When SrCa4Sn15 [P4/mmm, No. 123] is calculated with r2SCAN, the unscreened free-carrier plasma energy ħω_p is 4.80 eV, the minimum unscreened plasma energy over polarizations is 4.73 eV, the first (lowest) plasmon energy is 13.19 eV, the −Re(ε)/Im(ε) at a wavelength of 633 nm is 1.6, the percentage of solar radiation absorbed by an opaque slab is 17 % and the T_vis of a 10 nm film is 18 %.

We ran r2SCAN on Mg4N2S [Cmcm] and found that its magnitude of C_Q(S) is 5.87 MHz and its highest S NQR frequency is 2.93 MHz.

When ZnInAlSe4 [I-4, No. 82] is calculated with r²SCAN + SOC, the undoped electrical conductivity over relaxation time at 900 K is 7.2e-05 ×10¹⁸ per Ω m s.

When C2H4N2NiO4 [P2_1/c, No. 14] is calculated with rVV10 (remark: not the ground state), the cell volume per atom is 9.8 Å³/atom.

We ran PBEsol+DMFT on MnFeAu4Pd3 [P-1, No. 2] (ordered P-1 structure with 67% unlike-atom pairs) and found that its max. long-lived d moment (PM state) is 4.100 Bohr magnetons and its largest instantaneous d-shell magnetic moment is 4.175 Bohr magnetons.

When free holes in alpha-BaZn2As2 [Pnma, No. 62] is calculated with r²SCAN + SOC (remark: The undoped crystal's own electrons and holes change the coefficient by 10 μV/K or more up to 10¹⁸ per cm³ at 600 K and up to 10¹⁹ at 900 K, and the second set's often at heavier doping and lower temperature too. Those values, of which some even have their sign reversed, hang on the gap, and on giving electrons and holes the same relaxation time. r2SCAN usually makes a gap too narrow. HSE06 gives these bands a gap of 0.72 eV), the Seebeck coefficient at 600 K and a carrier concentration of 1e+18 cm⁻³ is 407 uV/K, the Seebeck coefficient at 600 K and a carrier concentration of 1e+19 cm⁻³ is 317 uV/K, the Seebeck coefficient at 600 K and a carrier concentration of 1e+20 cm⁻³ is 165 uV/K and the Seebeck coefficient at 600 K and a carrier concentration of 1e+21 cm⁻³ is 55 uV/K.

Experimentally, BP (F-43m) has a formation enthalpy of -115 kJ/mol, or -0.598 eV per atom (from β-rhombohedral boron and white phosphorus, at 298 K, by fluorine combustion calorimetry). When zinc-blende boron monophosphide is calculated with vdW-DF-cx, the ΔH_f is -0.45 eV/atom.

In the lab, ZnS (P63mc) shows a hole mass of 0.49 m_e (in the basal plane, top) and a hole mass of 1.4 m_e (along c, top). When wurtzite zinc(II) sulfide [P6_3mc, No. 186] is calculated with r2SCAN, the ab-plane hole mass is 0.96 m0 and the m_h* (∥ c) is 1.5 m0.

When lanthanum tantalum oxynitride [Pmc2_1, No. 26] is calculated with r2SCAN, the ΔE_hull is 11 meV per atom, the cohesion energy is 7.10 eV/atom, the theoretical density is 9.06 g/cc and the formation energy E_f calculated with spin–orbit coupling (SOC) is -2.237 eV/atom.

When the (11-1) surface of Cs3NaPt2(CN)8·3H2O [C2/c, No. 15] (N-terminated, with C, NH, Cs (out of CsC), C, H, Pt (out of PtN), a half-occupied layer of C2O2, N (out of PtN), C (out of CsC), Cs, N and H beneath, from the bulk band edges) is calculated with HSE06, the surface ionization energy is 6.50 eV.

When Zn2MnPd2O8 [C2/m, No. 12] is calculated with r2SCAN, the Mn–O nearest-neighbor distance is 1.88 Å, the Zn–O nearest-neighbor distance is 1.93 Å and the Pd–O nearest-neighbor distance is 1.96 Å.

We ran LDA on GeSiCSn [P3m1, No. 156] (P = 10 GPa) and found that its electronic density of states near the Fermi level (within about 0.2 eV) is 0.051 states/eV per atom.

We ran r²SCAN+D4 on POCl [P4/nmm, No. 129] and found that its cell volume per atom is 14.5 Å³/atom.

We ran PET-OMat-S (machine-learned potential) on FeZr2Ga2 [P4/mbm, No. 127] and found that its cell volume per atom is 17.5 Å³/atom.

We ran a hybrid's calculation of manganese's light (HSE06 ΔSCF on r²SCAN+U's structure, scaled to measurement) on Mg13Zn7Sb4O28F4 [I-42m] (ion: Mn2+, site: Mg) and found that its luminescence energy of divalent manganese is 2.61 eV.

When Sr3Ag3Zn [C2/m] is calculated with r2SCAN, the Ag–Zn nearest-neighbor distance is 2.65 Å, the first-neighbor distance r(Ag–Ag) is 2.87 Å and the Sr–Ag nearest-neighbor distance is 3.25 Å.